PBEsol+DMFT run on trigonal Mo2N (P-31m, #162), lattice parameters set to Ta2N values finished: coefficient of the T-linear term in the electronic heat capacity = 6.270 mJ/(mol K²)
PBEsol+DMFT run on cubic Zr4Fe7Ge6 (Im-3m, #229), +3% isotropic strain within the (001) plane finished: coefficient of the T-linear term in the electronic heat capacity = 191.2 mJ/(mol K²)
r2SCAN run on KAgNpS3 (Cmcm) finished: constant-volume heat capacity at 50 K = 52.8 J/(mol K), constant-volume heat capacity at 100 K = 97.8 J/(mol K), constant-volume heat capacity at 200 K = 131.4 J/(mol K), constant-volume heat capacity at 298 K = 141.0 J/(mol K), constant-volume heat capacity at 600 K = 147.6 J/(mol K), constant-volume heat capacity at 1000 K = 148.8 J/(mol K)
r2SCAN run on tetragonal BaRhZn2Ge (P4/mmm, #123) finished: energy above the ground-state hull = 130 meV per atom, cohesive energy E_c = 3.30 eV atom⁻¹, DOS at the Fermi level = 0.60 per eV per atom, unenhanced Sommerfeld coefficient γ = 7.05 mJ/(mol K²), density ρ = 6.53 g cm⁻³
r2SCAN run on rhombohedral BaTiO3 finished: mean atomic volume V_at (T = 300 K) = 13.16 Å³ per atom, crystal density (300 K) = 5.89 g cm⁻³, bulk modulus K_0 in the static approximation = 115 GPa, bulk modulus B at 0 K = 112 GPa, bulk modulus B at 300 K = 108 GPa, C_p(300 K) = 101.5 J/(mol K) [experimental value: volume 12.83 Å³/atom (diffraction), bulk modulus 124 GPa (rhombohedral perovskite, 175 K, high-pressure neutron powder diffraction); BaTiO3 (P4mm): density 6.017 g/cm³ (theoretical (fully dense) density), heat capacity 102.5 J/(mol K) (298 K)]
r2SCAN run on BaNi12B6 (R-3m) finished: constant-volume heat capacity at 50 K = 55 J/(mol K), constant-volume heat capacity at 100 K = 180 J/(mol K), constant-volume heat capacity at 200 K = 325 J/(mol K), constant-volume heat capacity at 298 K = 390 J/(mol K), constant-volume heat capacity at 600 K = 448 J/(mol K), constant-volume heat capacity at 1000 K = 466 J/(mol K)
r2SCAN run on orthorhombic MgFeB4 (Cmmm, #65) finished: energy above the ground-state hull = 8 meV per atom, cohesive energy E_c = 5.40 eV atom⁻¹, DOS at the Fermi level = 0.018 per eV per atom, unenhanced Sommerfeld coefficient γ = 0.24 mJ/(mol K²), density ρ = 4.03 g cm⁻³
r2SCAN run on tetragonal Sc8Mo (I4/mmm, #139) finished: energy above the ground-state hull = 141 meV per atom, cohesive energy E_c = 4.06 eV atom⁻¹, DOS at the Fermi level = 1.06 per eV per atom, unenhanced Sommerfeld coefficient γ = 22.59 mJ/(mol K²), density ρ = 3.62 g cm⁻³
r2SCAN+U+rVV10 run on AgV2Cl8 (C2/m) finished: energy above the ground-state hull = 108 meV per atom, DOS at the Fermi level = 0.32 per eV per atom, unenhanced Sommerfeld coefficient γ = 8.4 mJ/(mol K²), density ρ = 2.77 g cm⁻³
r2SCAN+U run on monoclinic ScV2O6 (Cm, #8) finished: constant-volume heat capacity at 50 K = 21.6 J/(mol K), constant-volume heat capacity at 100 K = 63.0 J/(mol K), constant-volume heat capacity at 200 K = 127.8 J/(mol K), constant-volume heat capacity at 298 K = 163.8 J/(mol K), constant-volume heat capacity at 600 K = 204.3 J/(mol K), constant-volume heat capacity at 1000 K = 216.9 J/(mol K)
r2SCAN run on ZrAu6In (C2/m) finished: energy above the ground-state hull = 31 meV per atom, cohesive energy E_c = 3.91 eV atom⁻¹, DOS at the Fermi level = 0.23 per eV per atom, unenhanced Sommerfeld coefficient γ = 4.32 mJ/(mol K²), density ρ = 15.72 g cm⁻³, ΔH_f (incl. SOC) = -0.342 eV atom⁻¹
r2SCAN run on cubic Gd3AlO (Pm-3m, #221) finished: energy above the ground-state hull = 20 meV per atom, cohesive energy E_c = 5.13 eV atom⁻¹, DOS at the Fermi level = 0.36 per eV per atom, unenhanced Sommerfeld coefficient γ = 4.30 mJ/(mol K²), density ρ = 7.82 g cm⁻³
PBEsol+DMFT run on tetragonal Sr2TiNbO6 (I4/m, #87) finished: coefficient of the T-linear term in the electronic heat capacity = 8.17 mJ/(mol K²)
r2SCAN+rVV10 run on tetragonal In3Bi (P4/mmm, #123) finished: energy above the ground-state hull = 60 meV per atom, cohesive energy E_c = 2.58 eV atom⁻¹, DOS at the Fermi level = 0.51 per eV per atom, unenhanced Sommerfeld coefficient γ = 4.84 mJ/(mol K²), density ρ = 8.30 g cm⁻³, ΔH_f (incl. SOC) = 0.036 eV atom⁻¹
r2SCAN run on hexagonal TiMn6Si6 (P6/mmm, #191) finished: energy above the ground-state hull = 36 meV per atom, cohesive energy E_c = 4.39 eV atom⁻¹, DOS at the Fermi level = 0.30 per eV per atom, unenhanced Sommerfeld coefficient γ = 9.2 mJ/(mol K²), density ρ = 5.51 g cm⁻³
PBEsol+DMFT run on monoclinic CoPtB2 (C2/m, #12) finished: coefficient of the T-linear term in the electronic heat capacity = 4.612 mJ/(mol K²)
r2SCAN run on monoclinic ScAlO3 (P21/m, #11) finished: constant-volume heat capacity at 50 K = 4.5 J/(mol K), constant-volume heat capacity at 100 K = 23.5 J/(mol K), constant-volume heat capacity at 200 K = 62.5 J/(mol K), constant-volume heat capacity at 298 K = 86.0 J/(mol K), constant-volume heat capacity at 600 K = 112.5 J/(mol K), constant-volume heat capacity at 1000 K = 120.0 J/(mol K)
r2SCAN run on NbPdAl2 (P4/mmm) finished: energy above the ground-state hull = 70 meV per atom, cohesive energy E_c = 5.07 eV atom⁻¹, DOS at the Fermi level = 0.35 per eV per atom, unenhanced Sommerfeld coefficient γ = 3.36 mJ/(mol K²), density ρ = 6.82 g cm⁻³
a learned potential, harmonic, at constant volume, on a structure that the potential relaxed and DFT didn't run on monoclinic OsPTe (P21/c, #14), element: Te finished: lattice specific heat C_v at 298 K (harmonic phonons, ML potential) = 66.0 J/(mol K)
r2SCAN run on sulfospurrite (Ca5Si2O8(SO4)) finished: S_vib(50 K) = 22 J/(mol K), S_vib(100 K) = 90 J/(mol K), S_vib(200 K) = 236 J/(mol K), S_vib(298 K) = 362 J/(mol K), S_vib(600 K) = 642 J/(mol K), S_vib(1000 K) = 878 J/(mol K)
r2SCAN run on rhombohedral Ba2Hf7O16 (R-3, #148) finished: constant-volume heat capacity at 50 K = 85 J/(mol K), constant-volume heat capacity at 100 K = 212 J/(mol K), constant-volume heat capacity at 200 K = 395 J/(mol K), constant-volume heat capacity at 298 K = 488 J/(mol K), constant-volume heat capacity at 600 K = 582 J/(mol K), constant-volume heat capacity at 1000 K = 608 J/(mol K)
PBEsol+DMFT run on YRh2GaBC (Fmm2) finished: coefficient of the T-linear term in the electronic heat capacity = 5.916 mJ/(mol K²)
PBEsol+DMFT at 600 K with a fixed double counting run on ZrTiWMn3 (P63mc), double counting: fixed, bands: pbesol, kelvin: 600 finished: magnetic-ion character at the poorer band edge in DMFT, set to 0 if gapless or if a wide band determines the gap = 0.00 %, electronic heat capacity coefficient by DMFT = 45.6 mJ/(mol K²)
r2SCAN+rVV10 run on rhombohedral La8Ge3SbTe4 (R-3m, #166) finished: energy above the ground-state hull = 0.0 meV per atom, cohesive energy E_c = 5.24 eV atom⁻¹, DOS at the Fermi level = 0.20 per eV per atom, unenhanced Sommerfeld coefficient γ = 7.5 mJ/(mol K²), density ρ = 6.17 g cm⁻³, ΔH_f (incl. SOC) = -1.562 eV atom⁻¹